La4Ge3 (space group I-43d) by r2SCAN meta-GGA → mean Bader basin volume V_Bader of La 25.0 Å³, mean Bader basin volume V_Bader of Ge 35.8 Å³
Cr2Ta2C3 (space group C2/m), neutral Ta monovacancy, under tantalum-rich conditions by r2SCAN meta-GGA → unrelaxed E_form 5.16 eV, ΔM_net 0.7 Bohr magnetons
RhLaBN (space group P4/nmm) by SCAN → DOS within ~0.4 eV of EF 0.200 states/eV per atom
Y2Si4CN6 (space group P21/c), (011) surface, ending in Y (out of YN) over N (out of YN) and SiC, from the bulk band edges by r2SCAN meta-GGA → surface ionization potential (IP) 4.39 eV
delafossite YCuO2 (space group R-3m), +2% biaxial strain in the (0001) plane by r2SCAN meta-GGA → volume per atom 15.8 Å³/atom
Al3Mn4Ti2 (space group P-3m1), without spin polarization by r2SCAN meta-GGA → mass density 5.70 g/cm³, cohesive energy per atom 3.79 eV/atom, density of states at the Fermi level 1.534 per eV per atom
Heusler Co2FeGe (space group Fm-3m) by r2SCAN meta-GGA → largest site-resolved magnetic moment 3.12 Bohr magnetons, saturation magnetic polarisation Js 1.51 T, absolute DOS spin polarization at EF 100 % [experiment: saturation moment per atom 1.385 μB (full-Heusler)]
hexagonal niobium diboride, biaxially strained by +2.4% in the (10-10) plane by WC → DOS within ~0.2 eV of EF 0.378 states/eV per atom, mean carrier speed at the Fermi energy 7.651 10⁵ m/s
ULa10S16 (space group P-4) by r2SCAN meta-GGA → S 3p orbital occupancy per atom 4.6, occupied S 3p band centre relative to EF -4.25 eV
TbCu2In (space group Fm-3m) by r2SCAN meta-GGA → bulk modulus 96 GPa
Zn2PdLaCa (space group Imm2) by MGGAC → DOS within ~0.2 eV of EF 0.682 states/eV per atom
AgRu2Y3 (space group P4/mmm) by PET-OMAD-S (machine-learned potential) → volume per atom 20.3 Å³/atom
film of Pb(100) on monoclinic Al2O3(100) by r2SCAN+rVV10 → smallest cross-interface atomic separation 3.33 Å, interfacial dipole shift 0.0560 eV
RbB3N2H12 (space group P21/c) by r2SCAN meta-GGA → elastic stiffness constant C46 -0.8 GPa
TiSmGe (space group P4/nmm) by r2SCAN meta-GGA → modulus of rigidity (G) 54.5 GPa, E 135 GPa, Poisson's ratio 0.23, mass density 6.81 g/cm³, bulk modulus −V(∂P/∂V) 84.4 GPa, universal anisotropy index A^U 0.46
C8H8K2O8Zn (space group C2/c) by r2SCAN+rVV10 → principal EFG component Vzz at the Zn site 3.85 ×10²¹ V/m², asymmetry parameter η of the Zn EFG tensor 0.03, size of the Zn NMR quadrupolar coupling CQ 11.4 MHz, max. NQR freq. (Zn) 3.41 MHz
ordered ZnS0.25Se0.25Te0.5 (space group Cm), +1.5% [010] uniaxial strain by Stillinger-Weber (force field) → lowest optical phonon frequency at Γ (imaginary shown as negative) 79.16 1/cm
Sr2Sb2S5 (space group P21/c) by r2SCAN+rVV10 → electron density-of-states effective mass 3.0 m0, effective DOS Nc (T = 300 K) 1.3e+20 cm⁻³, splitting between the lowest and second-lowest conduction bands 0.00 eV, hole effective mass 0.83 m0, hole density-of-states effective mass 2.2 m0, effective valence band density of states (300 K) 8e+19 cm⁻³
scandium monoboride (ScB) (space group P-6m2) by r2SCAN meta-GGA (remark: the magnetic order is undecided) → largest site-resolved magnetic moment 0.43 Bohr magnetons, saturation magnetic polarisation Js 0.10 T, absolute DOS spin polarization at EF 5 %, energetic preference for ferromagnetism over the lowest-lying alternative ordering 1 meV per magnetic atom
LiTa3Os4 (space group I4/mmm), (102) surface by r2SCAN meta-GGA → surface formation energy 3.35 J m-2
Mn7Ir (space group Fm-3m) by DFT (PBEsol) → a 7.042 Å, mass density 10.97 g/cm³, average nearest-neighbor distance 2.490 Å, shortest Ir nearest-neighbour distance 2.490 Å, distance from iridium to the furthest atom in its first coordination sphere 2.490 Å
NiRb2O3 (space group Cmcm) by r2SCAN meta-GGA → mass density 3.92 g/cm³, decomposition energy ΔEd (compound minus competing phases) 62 meV atom⁻¹, cohesive energy per atom 3.65 eV/atom
Bi2PoSe2 (space group R-3m) by HSE06 with spin-orbit coupling → HSE06+SOC band gap 0.02 eV, HSE06 topologically non-trivial gap 0.00 eV
Al2RuFe (space group Fm-3m), double counting: fixed, bands: r2scan, kelvin: 600 by r2SCAN+DMFT at 600 K with a fixed double counting → magnetic-ion character at the poorer band edge in DMFT, set to 0 if gapless or if a wide band determines the gap 0.00 %